First-principles data

AlB4N5 [I-4, tetragonal] (+3% uniaxial strain along [001]) was studied in GFN1-xTB (tight binding), where its hole effective mass (harmonic mean over directions) equals 0.905 mₑ, its strain-induced change in total energy equals 8.367 meV/atom and its σ (uniaxial, tension positive) equals 13.01 GPa.
Within DFT (r2SCAN), the (010) surface of Ba2YAg5S6 [C2/m] (ending in Ba2YAg5S6 over Ba2YAg5S6) is found to have an isotropic surface stress f (tensile positive) of 0.3 N/m.
MnGaAl [P42/mmc] was studied in DFT (r2SCAN), where its cell volume per atom equals 16 Å³ per atom.
CsPbCO3F [P-6m2] was studied in vdW-DF2, where its cell volume per atom equals 19 Å³ per atom. Measurements on it find a volume of 18.35 Å³/atom (293 K, diffraction).
RhNd2Si3 [P6/mmm, hexagonal] was studied in DFT (r2SCAN), where its CIELAB lightness equals 73, its CIE a* equals 2, its CIELAB yellow-blue coordinate b* equals 4 and its C* (CIELAB color) equals 5.
orthorhombic TiY2O5 was studied in r2SCAN+rVV10, where its cell volume per atom equals 13 Å³ per atom.
Within DFT (r2SCAN), MgNd2Ge2 [P4/mbm, tetragonal] is found to have a worst-axis ρ0λ of 43.2 ×10⁻¹⁶ Ω m².
Electrons in CaAl2Ge2O8 [P-3] was studied in r2SCAN+SOC, where its max. power factor/τ (T = 300 K) equals 2.8 ×10¹⁰ W/(m K² s), its max. power factor/τ (T = 600 K) equals 7.7 ×10¹⁰ W/(m K² s) and its max. power factor/τ (T = 900 K) equals 14 ×10¹⁰ W/(m K² s).
Within r2SCAN+rVV10, SmPbLiCl6 [P-31c, trigonal] is found to have a formation energy from the elements of -2.1 eV per atom.
Within DFT (r2SCAN), YMgSn2 [I-42m] is found to have a small-sphere absorption in water over the 400–700 nm range of 10 μm²/μm³ and a small-sphere absorption in water over the 700–1350 nm range of 3.5 μm²/μm³.
GaSnO4B [Pnma, orthorhombic] (at 600 K) was studied in DFT (r2SCAN), where its percentage ratio of third-order to harmonic forces under classical thermal sampling equals 19, its percent 4-phonon contribution to τ⁻¹ of heat-carrying phonons equals 10 and its coherence contribution to lattice thermal conductivity in percent equals 16.
Within r2SCAN with HSE06 band edges, Si vacancy in Cu2MgSiTeSe3 [Cm] (in the growth that favours it most) is found to have a defect formation energy at the valence band maximum (q = +2) of 1.79 eV, a defect formation energy at the valence band maximum (q = +1) of 2.41 eV, a defect formation energy at the valence band maximum (q = -3) of 6.08 eV and a defect formation energy at the valence band maximum (q = -4) of 8.23 eV.
Sn3AlAu4Sr2 [P-4m2, tetragonal] was studied in DFT (r2SCAN), where its reflectance at a wavelength of 450 nm equals 49 %, its reflectance at a wavelength of 550 nm equals 57 %, its reflectance at a wavelength of 633 nm equals 56 % and its reflectance at a wavelength of 650 nm equals 56 %.
Within DFT (r2SCAN), Ni2Ru3 [R-3m] is found to have a min. optical phonon freq. at Γ (imag. as negative) of 79.75 1/cm.
BaMg2Zn2 [I4/mmm] was studied in DFT (r2SCAN), where its small-sphere absorption in water over the 400–700 nm range equals 26 μm²/μm³ and its small-sphere absorption in water over the 700–1350 nm range equals 5.7 μm²/μm³.
Within hybrid DFT (HSE06), fluorine at the sulfur position in ordered Hg0.25Cd0.75S [P-43m, cubic] is found to have a (0/+1) thermodynamic transition level above the valence band edge of 1.65 eV and a donor ionization energy (0/+1) of 0.01 eV.